Calculated properties

formula, symmetry, system, experiment, method, remark, result
α-tin, -, -, volume 34.19 Å³/atom (diffraction), DFT-r2SCAN, -, cell volume per atom 35.4 A^3/atom
SrZrAs2, R-3m, -, -, DFT-HSE06, -, E_f -1.31 eV/atom
B2 rhodium aluminide, "Pm-3m, no. 221", under 3 GPa pressure, -, AM05, -, DOS within ~0.2 eV of EF 0.254 states/eV per atom; Fermi-surface average of vF 5.860 10⁵ m/s; direction-averaged Drude plasma frequency 4.946 eV; directionally averaged resistivity–mean free path product 17.00 10⁻¹⁶ Ω m²
TiNbRu2, "Fm-3m, no. 225", -, -, DFT-PBEsol, -, E_f -0.45 eV/atom
magnesium cyanamide, "R-3m, no. 166", +2.4% (0001) biaxial strain, -, GLLB-SC, -, harmonic average of the effective mass of holes over crystal directions 1.381 m_e
Ba4Pb3, "I-43d, no. 220", -, -, r2SCAN+rVV10, -, E_f -0.60 eV/atom
ScMgAlH8, "P2, no. 3", -, -, DFT-r2SCAN, -, calculated smallest direct gap 2.62 eV
LiPtBe2, "Fm-3m, no. 225", -, -, DFT-r2SCAN, -, magnetization M 0.00 μB per atom
cotunnite-type strontium chloride, -, temperature: 300, -, r2SCAN+rVV10, -, "4ph scattering rate Γ_4ph normalised by the total rate for heat-carrying modes at room temperature (BTE with r2SCAN force constants) 15 %; phonon mean free path at which the normalized cumulative κL reaches 0.5 (BTE with r2SCAN, T = 300 K) 6.7 nm"
ZrTe, P-6m2, -, -, PET-OMat-S (machine-learned potential), without LO-TO splitting, maximum zone-center phonon frequency (no LO-TO splitting) 208 cm^-1
CoNiSi4, "P4/mmm, no. 123", -, -, TPSS, -, DOS within ~0.4 eV of EF 0.208 states/eV per atom
lithium osmate, "P6322, no. 182", -, -, DFT-r2SCAN, -, largest local moment 0.98 μ_B; spontaneous magnetization 0.00 T; magnitude of the spin polarization at the Fermi level 0.0 %; energetic preference for ferromagnetism over the lowest-lying alternative ordering -139 meV per magnetic atom
Pa2Ir2In, "P4/mbm, no. 127", -, -, DFT-r2SCAN, -, magnetization M 0.00 μB per atom
Hf2CN, "R-3m, no. 166", -, -, rev-vdW-DF2, -, E_f -1.69 eV/atom
PbCrO3, "R-3, no. 148", -, "PbCrO3 (cubic perovskite, Pm-3m): ordered moment 2.2 μB (powder, for Cr, neutron diffraction)", r2SCAN+rVV10, -, largest local moment 1.81 μ_B; spontaneous magnetization 0.33 T; magnitude of the spin polarization at the Fermi level 100 %; energetic preference for ferromagnetism over the lowest-lying alternative ordering 15 meV per magnetic atom
CaSnSiO5, C2/c, -, -, DFT-r2SCAN, -, r2SCAN high-frequency relative permittivity 3.21